Simulation summary

compound  space group  case  theory  remark  result  measured
Mg4Se3S  Pmn21  -  r2SCAN and r2SCAN+rVV10  signs depend on the cell's orientation  electro-optical coefficient r33 -1.29 pm/V; electro-optical coefficient r13 0.21 pm/V; electro-optical coefficient r23 0.20 pm/V; electro-optical coefficient r42 0.14 pm/V; electro-optical coefficient r51 0.14 pm/V  -
intermetallic La₂ZnGa  Pmm2, No. 25  -  HSE  -  average volume per atom 26.9 Å^3/atom  -
wurtzite beryllium oxide  -  -  r2SCAN+rVV10  -  average volume per atom 6.8 Å^3/atom  volume = 6.90 Å³/atom (diffraction)
RaPbF₆ (radium lead fluoride)  R-3, No. 148  -  DD-r2SCANH with spin-orbit coupling  -  difference between the lowest direct and fundamental band gaps (E_dir − E_g) in DD-r2SCANH 0.22 eV  -
intermetallic Ba₂SrGa  P4/mmm, No. 123  Rb_Ba center, 1 in 16  GGA-PBEsol  -  density of electronic states g(E) within roughly 0.4 eV on either side of the Fermi level 1.028 states/eV per atom  -
perovskite calcium ruthenium trioxide  -  -  r²SCAN  -  calculated density 5.54 g/cc; formation energy with respect to competing phases -30 meV/atom; cohesive energy 5.46 eV/atom; N(E_F) 0.37 per eV per atom  -
Tl₂Hg₂ZrCl₆ (thallium mercury zirconium chloride)  C2/m, No. 12  -  r2SCAN+rVV10  -  formation energy relative to the convex hull 101 meV/atom; cohesive energy 3.21 eV/atom; calculated density 5.68 g/cc; E_form (SOC) -1.344 eV/atom  -
HBO2  P32  -  r2SCAN+rVV10  -  calculated density 2.74 g/cc; formation energy with respect to competing phases 68 meV/atom; cohesive energy 5.55 eV/atom  HBO2 (metaborite, P-43n): density = 2.47 g/cm³ (measured specific gravity)
BaHfN₂(001) on top of HgCdTe₂(001) [zincblende (100)]  -  -  r2SCAN+rVV10 with HSE06 band edges  -  valence band offset ΔE_v (positive if lower in HgCdTe₂) 0.964 eV; conduction band offset ΔE_c (positive if lower in HgCdTe₂) 2.67 eV  -
syngenite (K₂Ca(SO₄)₂·H₂O)  -  -  r²SCAN  -  rms vibrational amplitude of H in the a direction at 298 K 0.173 Å; rms displacement of H along the b axis at 298 K 0.168 Å; rms displacement of H along c at 298 K 0.187 Å; rms vibrational amplitude of S in the a direction at 298 K 0.100 Å; rms displacement of S along the b axis at 298 K 0.100 Å; rms displacement of S along c at 298 K 0.100 Å  -
intermetallic CaAuCd  Pnma, No. 62  -  r²SCAN  -  average volume per atom 23.5 Å^3/atom  -
TiPt5Si  P4/mmm  -  r²SCAN  -  reflectivity at 450 nm 66 %; reflectivity at 550 nm 58 %; reflectivity at 633 nm 57 %; reflectivity at 650 nm 57 %  -
Sr₂RuHgO₆ (strontium ruthenium mercury oxide)  C2/m, No. 12  on the lattice of Sr2RuZnO6  r²SCAN  -  magnetization M 0.20 μ_B/atom  -
Sr₃In₉Ge₂ (strontium indium germanide)  Immm, No. 71  -  r²SCAN  -  average Sr Bader charge 1.36 e; average In Bader charge -0.31 e; average Ge Bader charge -0.65 e  -
La3Ga5GeO14  P321  -  r²SCAN  -  calculated density 5.93 g/cc; formation energy with respect to competing phases 0 meV/atom; cohesive energy 5.67 eV/atom  -
intermetallic Ba₅Ga₅Pb  P-6m2, No. 187  -  r²SCAN  -  unscreened intraband plasma energy 2.42 eV; minimum Drude plasma frequency over polarization directions 1.91 eV; lowest plasmon energy ħω_pl 10.02 eV; α_s (opaque sample) 49 %; T_vis of a 10 nm film 25 %; hyperbolic spectral bandwidth Δ(ħω) 0.00 eV  -
TiNbCo6  Fm-3m  Zr substituting for Ti, 1 in 4  r2SCAN-L  doubtful: it includes the strain energy of another functional's geometry  substitutional energy 0.43 eV  -
Ba₃AsP  Cmmm, No. 65  -  r2SCAN+rVV10 shifted to the HSE06 gap  -  refractive index along the a axis at 589 nm 2.94; real part of the refractive index for E ∥ b at 589 nm 3.13; refractive index at 589 nm for light polarized along c 3.17  -
C₁₀H₂₄N₂O₂  P2₁, No. 4  -  r2SCAN+rVV10  -  formation energy relative to the convex hull 105 meV/atom; cohesive energy 4.17 eV/atom; calculated density 1.21 g/cc  -
Al₅N₃PAs  Imm2, No. 44  -  PET-OMAD-S (machine-learned potential)  without LO-TO splitting  highest phonon wavenumber at q = 0 (without LO–TO splitting) 647 cm⁻¹  -
NaLi2SF  I4/mcm  -  HSE  -  calculated VBM–CBM gap 4.75 eV  -
Tl2FeSnCl6  P-1  -  r2SCAN+U+rVV10  -  n-type DOS effective mass 3.3 m0; effective DOS N_c (T = 300 K) 1.5e+20 cm^-3; energy distance to the next-lowest conduction band with the same spin orientation 0.15 eV; hole eff. mass 1.6 m0; m_h* (DOS) 1.9 m0; effective density of states in the valence band at 300 K 6.6e+19 cm^-3  -
Pd₇ZnSb₂As₂  I4/mmm, No. 139  -  r²SCAN  -  principal component of the electric field gradient at the zinc site 0.37 ×10²¹ V/m²; (V_xx − V_yy)/V_zz at the Zn site 0.00; unsigned quadrupole coupling constant (QCC) of Zn 1.11 MHz; highest nuclear quadrupole resonance frequency of zinc 0.332 MHz; principal component of the electric field gradient at the antimony site -6.86 ×10²¹ V/m²; (V_xx − V_yy)/V_zz at the Sb site 0.00  -
Li₈N₂Se  I4₁md, No. 109  conduction electrons  r2SCAN+SOC  -  peak thermoelectric power factor per relaxation time at 300 K for a thermopower magnitude of 100 μV/K or more 2.4 ×10¹⁰ W/(m K² s); peak thermoelectric power factor per relaxation time at 600 K for a thermopower magnitude of 100 μV/K or more 6.7 ×10¹⁰ W/(m K² s)  -
C₅H₃Cl₂NS₅  P-1, No. 2  -  r2SCAN+rVV10  -  average C Bader charge 0.25 e; average H Bader charge 0.08 e; average N Bader charge -1.29 e; average S Bader charge 0.04 e; average Cl Bader charge -0.18 e  -
LaYSc3  C2/m  -  r²SCAN  -  bulk modulus B 43 GPa  -
Fm-3m Co2FeAl(110) on I-42d CuInS2(110)  -  -  r2SCAN+rVV10 with HSE06 band edges  this method failed a lab check: a barrier's change between two metals on one substrate  Schottky barrier Φ_n -0.03 eV; Schottky barrier Φ_p 1.22 eV  -
chalcopyrite cadmium tin phosphide  -  -  HSE  -  cell parameter a 5.932 Å; length of lattice vector c 11.58 Å; calculated density 4.776 g/cc; mean nearest-neighbor separation 2.532 Å; shortest P–neighbor distance in the first coordination shell 2.516 Å; largest P–ligand distance in the first coordination shell 2.582 Å  a = 5.9, c = 11.52 Å, density = 4.86 g/cm³ (chalcopyrite, from lattice constants)
NbNiSi (niobium nickel silicide)  Pnma, No. 62  -  r²SCAN  -  E_f -0.76 eV/atom  -
ordered Cd₀.₂₅Zn₀.₇₅S₀.₇₅Te₀.₂₅  Cm, No. 8  +3% uniaxial strain along [100], other dimensions held  WC  -  strain energy 6.138 meV/atom; uniaxial stress (+ tensile, − compressive) 2.821 GPa  -
YC₆ (yttrium carbide)  R-3m, No. 166  -  r²SCAN  -  density of electronic states g(E) within roughly 0.2 eV on either side of the Fermi level 0.213 states/eV per atom  -
Bi₆SnSe₁₀ (bismuth tin selenide)  R-3m, No. 166  -  r2SCAN+rVV10 and r2SCAN  -  Frohlich constant for electrons 0.514; binding energy of the electron polaron 9.3 meV; polaron effective mass m*_p (electron) 0.19 m0; Fröhlich coupling constant α for holes 0.723; E_b (hole polaron) 13 meV; polaron-renormalised hole mass 0.42 m0  -